{"formula": "Cr3Sb(PO4)4", "sg": "Pm", "xc": "r2SCAN+U", "elastic tensor component C11 [GPa]": 136, "elastic tensor component C12 [GPa]": 43.9, "elastic tensor component C13 [GPa]": 40.3, "elastic tensor component C22 [GPa]": 137, "elastic tensor component C23 [GPa]": 34.5, "elastic tensor component C33 [GPa]": 108}
{"formula": "2D heterostructure MoSeS/WSeTe", "xc": "r2SCAN+rVV10", "E_bind [meV/Å²]": 18.04, "interlayer spacing [Å]": 3.661, "interfacial dipole [eV]": 0.172}
{"formula": "InHfSbO6", "sg": "P-31c", "case": "at 300 kelvin", "xc": "r²SCAN", "lattice thermal conductivity κL in the a direction [W m-1 K-1]": 10, "b-axis lattice thermal conductivity [W m-1 K-1]": 10, "κ_lat (c axis) [W m-1 K-1]": 8.2}
{"formula": "Hf2N2S", "sg": "P-3m1", "case": "under an applied pressure of 8 GPa", "xc": "r²SCAN", "relative volume change [%]": -3.972}
{"formula": "amorphous 39.1Ta2O5–49.6SiO2–11.3Nb2O5 (mol%)", "xc": "r2SCAN+rVV10", "remark": "a learned potential made the glass", "harmonic lattice specific heat CV at 100 K [J g⁻¹ K⁻¹]": 0.154, "harmonic lattice specific heat CV at 150 K [J g⁻¹ K⁻¹]": 0.229, "harmonic lattice specific heat CV at 200 K [J g⁻¹ K⁻¹]": 0.288, "harmonic lattice specific heat CV at 250 K [J g⁻¹ K⁻¹]": 0.335, "harmonic lattice specific heat CV at 300 K [J g⁻¹ K⁻¹]": 0.372, "harmonic lattice specific heat CV at 400 K [J g⁻¹ K⁻¹]": 0.424}
{"formula": "ferroelectric LiNbO3", "sg": "R3c", "case": "Zr on Li's site", "xc": "HSE", "photoluminescence linewidth at 300 K for recombination of a valence-band hole with the defect in charge state +2 [eV]": 0.52}
{"formula": "tulameenite (FePt2Cu)", "xc": "r²SCAN", "ε2 at 0.5 eV excluding the intraband (Drude) term": 22, "ε2 at 0.75 eV excluding the intraband (Drude) term": 34, "ε2 at 1 eV excluding the intraband (Drude) term": 30, "ε2 at 1.25 eV excluding the intraband (Drude) term": 29, "ε2 at 1.5 eV excluding the intraband (Drude) term": 35, "ε2 at 2 eV excluding the intraband (Drude) term": 26}
{"formula": "Pd3Pt7", "sg": "C2/m", "xc": "r²SCAN", "elastic tensor component C44 [GPa]": 78.4, "elastic tensor component C55 [GPa]": 47.2, "elastic tensor component C66 [GPa]": 75.8, "elastic tensor component C15 [GPa]": 10.9}
{"formula": "MnZnSe2", "sg": "P-4m2", "xc": "optB86b-vdW", "remark": "not the ground state", "minimum optical phonon frequency ω_min at the Γ point (imaginary modes negative) [cm-1]": 85.58}
{"formula": "Tl2WBr6", "sg": "I4/m", "xc": "r2SCAN+U+rVV10 shifted to the HSE06 gap", "refractive index in the long-wavelength limit": 2.34, "ion-clamped dielectric constant": 5.49, "refractive index at 589 nm": 2.89, "zero-frequency electronic birefringence Δn(0)": 0.143, "Δn at 589 nm": 0.804, "direct optical absorption onset E_onset at 1 μm⁻¹ [eV]": 1.87}
{"formula": "Na2CuSnSe4", "sg": "I-4", "xc": "r2SCAN+rVV10", "magnetization M [Bohr magnetons per atom]": 0.12}
{"formula": "Sc6Ga2N", "sg": "Fm-3m", "xc": "LDA", "remark": "doubtful: it includes the strain energy of another functional's geometry", "ΔEf [eV per atom]": -0.88}
{"formula": "TiAl2", "sg": "I41/amd", "xc": "r²SCAN", "V/N [Å3/atom]": 15.7, "experiment": "TiAl2 (Cmmm): volume 16.09 Å³/atom (diffraction)"}
{"formula": "AlB4N5", "sg": "Imm2", "case": "under an applied pressure of 12 GPa", "xc": "MN15", "calculated bandgap [eV]": 6.40}
{"formula": "Pt2SbAs", "sg": "P3m1", "xc": "r²SCAN", "Pt 5d partial density of states at the Fermi level per eV per Pt atom": 0.21, "Sb 5s partial density of states at the Fermi level per eV per Sb atom": 0.040, "Sb 5p partial density of states at the Fermi level per eV per Sb atom": 0.42, "As 4s partial density of states at the Fermi level per eV per As atom": 0.050, "As 4p partial density of states at the Fermi level per eV per As atom": 0.38}
{"formula": "Ac2TeSe", "sg": "R-3m", "xc": "r2SCAN+rVV10", "magnetization M [Bohr magnetons per atom]": 0.00}
{"formula": "BaAg5", "sg": "F-43m", "xc": "r²SCAN", "ε2 at 3 eV excluding the intraband (Drude) term": 5.6, "ε2 at 5 eV excluding the intraband (Drude) term": 4.5}
{"formula": "Ta3Mo2", "sg": "R-3m", "case": "neutral V_Ta center (next to 6 Mo and 8 Ta), 35-atom supercell", "xc": "GGA-PBEsol", "DOS within ~0.4 eV of EF [states/eV per atom]": 0.844}
{"formula": "FeNi9Zn2", "sg": "P4/mmm", "case": "neutral Fe-on-Zn antisite, 48-atom cell", "xc": "BEEF-vdW", "DOS within ~0.4 eV of EF [states/eV per atom]": 0.926, "spin polarisation in the vicinity of the Fermi level [%]": -43.56, "total spin magnetic moment of the cell [Bohr magnetons]": 29.59, "maximum spin magnetic moment on a single atom [Bohr magnetons]": 2.773}
{"formula": "cubic V3Sn(100) deposited on cubic CoSi2(110)", "xc": "r2SCAN+rVV10", "work of separation [J m-2]": 3.71, "shortest interatomic distance across the interface [Å]": 2.20, "Φ(film) − Φ(substrate) [eV]": -1.34}
{"formula": "HgWI6", "sg": "P-3", "xc": "r2SCAN+rVV10", "ρ_calc [g cm⁻³]": 5.57, "energy relative to the most stable decomposition products [meV atom⁻¹]": 102, "crystal binding energy relative to isolated atoms [eV per atom]": 2.34}
{"formula": "ZnBeGe2N4", "sg": "I-4", "case": "Be_Ge center, 2b position, fractional coordinates 0, 0, 0.5", "xc": "HSE", "charge-state transition level (0/+) referenced to the VBM [eV]": 0.60, "charge-state transition level (0/+) under the CBM [eV]": 3.23, "charge-state transition level (−/0) referenced to the VBM [eV]": 0.81, "charge-state transition level (−/0) under the CBM [eV]": 3.02, "charge-state transition level (2−/−) referenced to the VBM [eV]": 1.48, "charge-state transition level (2−/−) under the CBM [eV]": 2.35}
{"formula": "C4H16B5NO11", "sg": "P1", "case": "+0.75% biaxial strain parallel to (001)", "xc": "HSE12", "electron effective mass m* [mₑ]": 0.72}
{"formula": "Rb2MgSn", "sg": "Cmcm", "xc": "r²SCAN", "electron density-of-states effective mass [mₑ]": 0.29, "conduction band effective density of states Nc at 300 K [cm^-3]": 3.9e+18, "energy separation between the two lowest conduction bands [eV]": 0.00, "effective mass of a hole (m*h) [mₑ]": 1.4, "mdh* [mₑ]": 1.8, "Nv at 300 K [cm^-3]": 5.8e+19}